Computed values

## Mg3Pd13 (space group Amm2)
DFT (r2SCAN) results
atomic volume: 15.1 A^3/atom

## BaMn(SO₄)₂ (space group P321, no. 150)
r2SCAN+U results
atomic volume: 14.4 A^3/atom

## C₆H₆BFO₂ (space group P2₁/c, no. 14)
r2SCAN+D3(BJ) results
atomic volume: 9.3 A^3/atom
experiment: volume = 9.74 Å³/atom (100 K, diffraction)

## InB₃AsBi₃ (space group Amm2, no. 38)
DFT (r2SCAN) results
atomic volume: 22.9 A^3/atom

## Au₂HfIn (space group Fm3̄m, no. 225)
DFT (r2SCAN) results
atomic volume: 19.1 A^3/atom
experiment: volume = 17.28 Å³/atom (diffraction)

## stannite copper cadmium tin selenide
r2SCAN+rVV10 results
atomic volume: 24.2 A^3/atom
experiment: volume = 24.26 Å³/atom (diffraction)

## Ca₂MgCo₂ (space group Immm, no. 71)
PET-OMat-S (machine-learned potential) results
atomic volume: 20.8 A^3/atom

## AlInSi₂O₇ (space group C2, no. 5)
DFT-LDA results
atomic volume: 10.5 A^3/atom

## Ti₆MoGa (space group P6̄m2, no. 187)
DFT (r2SCAN) results
atomic volume: 16.6 A^3/atom

## La₇Pt₅ (space group C2/m, no. 12)
DFT (r2SCAN) results
atomic volume: 29.7 A^3/atom

## KLaSn2O6 (space group I-42m), -2% biaxial strain in the (001) plane
DFT (r2SCAN) results
atomic volume: 13.0 A^3/atom

## NiCr₂S₄ (space group C2/m, no. 12)
DFT (r2SCAN) results
atomic volume: 16.1 A^3/atom

## BaTi₂(P₂O₇)₂ (space group C2/c, no. 15)
r2SCAN+U results
atomic volume: 13.0 A^3/atom

## MnGaGe (space group P4/nmm, no. 129), spins alternating (110) planes
DFT (PBEsol) results
atomic volume: 14.6 A^3/atom

## Ca₅Ni (space group Pnma, no. 62)
DFT (r2SCAN) results
atomic volume: 34.7 A^3/atom

## Y3Ir6P5 (space group Pmmn)
DFT (r2SCAN) results
atomic volume: 16.3 A^3/atom

## Zr₂WN₄ (space group Cm, no. 8)
DFT (r2SCAN) results
atomic volume: 12.5 A^3/atom

## Ca₃Ga₄Si₂ (space group C2/m, no. 12), -2% uniaxial strain along [100]
DFT (r2SCAN) results
atomic volume: 21.7 A^3/atom

## MgPtSn (space group F-43m)
DFT-LDA results
atomic volume: 20.4 A^3/atom

## TiCr₃Al₂C₂ (space group P3m1, no. 156)
DFT (r2SCAN) results
atomic volume: 11.9 A^3/atom

## Ca2TeO5 (space group C2/c)
DFT (r2SCAN) results
atomic volume: 13.3 A^3/atom

## Na₂BaSiSe₄ (space group I4̄2m, no. 121)
PET-OMat-S (machine-learned potential) results
atomic volume: 29.0 A^3/atom

## Ag₂BiAsSe₄ (space group Imma, no. 74), at 2 GPa
DFT (PBEsol) results
atomic volume: 21.7 A^3/atom

## Al₇As₅Sb₂ (space group R3m, no. 160)
HISS results
atomic volume: 24.4 A^3/atom

## Mg₂Al₂S₃Te₂ (space group P3̄m1, no. 164)
r2SCAN+D3(BJ) results
atomic volume: 23.8 A^3/atom

## PaZrI₄ (space group Cm, no. 8)
r2SCAN+rVV10 results
atomic volume: 34.2 A^3/atom

## C₁₈H₂₆Cl₂N₂ (space group P1̄, no. 2)
r2SCAN+rVV10 results
atomic volume: 8.9 A^3/atom
experiment: volume = 9.48 Å³/atom (150 K, diffraction)

## MnAl2O4 spinel (space group Fd-3m)
DFT (PBEsol) results
atomic volume: 9.8 A^3/atom

## LaRe2As5 (space group P-1), no spin
r2SCAN+rVV10 results
atomic volume: 20.1 A^3/atom

## ordered Ge₀.₅Si₀.₅O₂ (space group I4̄, no. 82)
DFT (r2SCAN) results
atomic volume: 15.3 A^3/atom

## BaVSbO₆ (space group P3̄1c, no. 163)
DFT (r2SCAN) results
atomic volume: 14.8 A^3/atom

## Ba₂MgUO₆ (space group Fm3̄m, no. 225)
DFT (r2SCAN) results
atomic volume: 14.8 A^3/atom